Simulation summary

Crystal; Space group; System; Theory; Remark; Result; observed
Ba3Ge2B6O16; P-1, no. 2; -; r2SCAN; -; "Ba 5p electron count per atom (filled states) 5.9; band center ε_5p − E_VBM of occupied Ba states -10.24 eV; Ge 4s electron count per atom (filled states) 0.6; band center ε_4s − E_VBM of occupied Ge states -8.26 eV; Ge 4p electron count per atom (filled states) 1.0; band center ε_4p − E_VBM of occupied Ge states -4.98 eV"; -
MgPd5P; P4/mmm, no. 123; -; r2SCAN; -; calculated E_g 0.00 eV; -
CaGa2Sb2; P63/mmc, no. 194; -; r2SCAN+rVV10; -; "average QTAIM atomic volume of Ca 15.3 Å3; average QTAIM atomic volume of Ga 21.4 Å3; average QTAIM atomic volume of Sb 39.7 Å3"; -
Pd4PtCu5; P4/mmm, no. 123; -; r2SCAN; -; "Bader partial charge averaged over Pd sites -0.25 e; Bader partial charge averaged over Pt sites -0.44 e; Bader partial charge averaged over Cu sites 0.29 e"; -
Ca6Mg5Al; Immm, no. 71; -; r2SCAN; -; electronic DOS at the Fermi energy 0.67 per eV per atom; -
BaY2O4; Pnma, no. 62; temp. 600 K; r2SCAN; -; "lattice thermal conductivity κ_L in the a direction 2.1 W/(m K); κ_lat (b axis) 4.3 W/(m K); LTC along the c-axis 1.8 W/(m K)"; -
Gd2In; P63/mmc, no. 194; -; r2SCAN; -; net magnetic moment μ 5.10 Bohr magnetons per atom; -
PbCuAs2O7; P21/c, no. 14; -; r2SCAN+U; -; "As 4s electron count per atom (filled states) 0.5; band center ε_4s − E_VBM of occupied As states -8.91 eV; As 4p electron count per atom (filled states) 1.2; band center ε_4p − E_VBM of occupied As states -5.04 eV; O 2p electron count per atom (filled states) 5.0; band center ε_2p − E_VBM of occupied O states -2.78 eV"; -
In2SnO5; Cmcm, no. 63; H_i, at the chemical potential limit most favorable to the defect; r2SCAN with HSE06 band edges; -; "defect formation energy of the +1 charge state for E_F at the valence band edge -2.30 eV; defect formation energy of the 0 charge state for E_F at the valence band edge 0.59 eV"; -
BeH2; I-42d, no. 122; -; HSE06; -; mean atomic volume 8.1 A^3/atom; BeH2 (Ibam): volume 8.09 Å³/atom (diffraction)
LaYPd4Ge2; P-6m2, no. 187; -; r2SCAN; -; "absorption cross section per unit volume of a small sphere in water from 400 to 700 nm 21 μm²/μm³; absorption cross section per unit volume of a small sphere in water from 700 to 1350 nm 9.4 μm²/μm³"; -
HfTiRh; P4/nmm, no. 129; -; r2SCAN; -; electronic DOS at the Fermi energy 0.54 per eV per atom; -
KErO2; R-3m, no. 166; -; r2SCAN; -; "effective mass of conduction electrons within the a–b plane 0.66 m0; effective electron mass in the c direction 0.66 m0"; -
PtGaIrSiS2; P21, no. 4; (001) surface plane; r2SCAN; -; surface energy per unit area 1.03 J/m²; -
Y2CrTiO6; P21/c, no. 14; -; r2SCAN+U; -; "Pugh ratio (K/G) 2.23; longitudinal elastic wave velocity (v_l) 7.61 km s⁻¹; shear sound velocity 4.03 km s⁻¹; average sound speed v_avg 4.51 km s⁻¹; θ_D 598 K; minimum lattice thermal conductivity κ_min 1.7 W/(m K)"; -
C14H12InN5O8; Aea2, no. 41; -; r2SCAN+rVV10; -; "valence-band density-of-states effective mass 5.5 m0; N_V (300 K) 3.2e+20 cm^-3; energy separation ΔE to the next valence band 0.00 eV"; -
Cs3MoO3H3; R3, no. 146; -1% strain applied along the [1-100] axis; r2SCAN; -; mean atomic volume 20.4 A^3/atom; -
C16H11N3O2; P-1, no. 2; -; HSE06; -; "calculated minimum direct band gap 2.10 eV; bandgap calculated with spin–orbit coupling (SOC) 2.04 eV"; -
Mn2SiO4; I4/mmm, no. 139; -; r2SCAN; -; formation energy per atom -2.15 eV per atom; Mn2SiO4 (tephroite, Pnma): formation enthalpy -413.5 kcal/mol, or -2.562 eV/atom (298 K)
KLiNb2O6; R3m, no. 160; -; r2SCAN; -; directionally averaged hole effective mass (harmonic mean) 1.597 m0; -
IrRhZnAl; F-43m; -0.8% biaxial strain in the (110) plane; r2SCAN; without LO-TO splitting; ω_max(Γ) 327 cm^-1; -
Rh6IrPt; P4/mmm, no. 123; -; r2SCAN; -; "ε_2^inter(3 eV) 16; ε_2^inter(5 eV) 3.9"; -
Na2PbI4; Cmmm, no. 65; Te_I, Wyckoff site 4g, x = 0.24, y = 0, z = 0; r2SCAN+rVV10 with HSE06 band edges; -; "ZPL of the conduction-band-to-defect transition (initial charge state 0) 2.61 eV; lattice relaxation energy for electron capture by the 0 charge state 0.44 eV; average phonon energy for electron capture in charge state 0 13 meV; lower limit of the Huang-Rhys parameter for electron capture at q = 0 33.2; classical barrier height E_b for radiationless electron capture at defect charge 0 2.72 eV; PL band maximum ħω_max for radiative capture of a CBM electron in charge state 0 2.18 eV"; -
NbVO4; C2221, no. 20; -; HSE06; -; calculated E_g 1.11 eV; -